## BiWO₂ (No. 166)
r2SCAN+U results
calculated band gap: 0.0 eV

## LiHoO₂ (No. 14)
hybrid DFT (HSE06) results
remark: 4f levels left out
calculated band gap: 5.7 eV

## Pt₃In₂ (No. 194)
DFT (r2SCAN) results
calculated band gap: 0.0 eV
experiment: band gap = 0 eV (a metal, no gap)

## Al₂TiTe₅ (No. 194)
r2SCAN+rVV10 results
calculated band gap: 0.0 eV

## YAgP2Se6 (P-31c)
hybrid DFT (HSE06) results
calculated band gap: 2.4 eV

## Ca₂Mn₂N₃ (No. 12)
hybrid DFT (HSE06) results
calculated band gap: 0.0 eV

## KAc₂Cl₇ (No. 166)
hybrid DFT (HSE06) results
calculated band gap: 6.4 eV

## VCo₃Al₂ (No. 123), -2.4% [001] uniaxial strain
DFT (r2SCAN) results
calculated band gap: 0.0 eV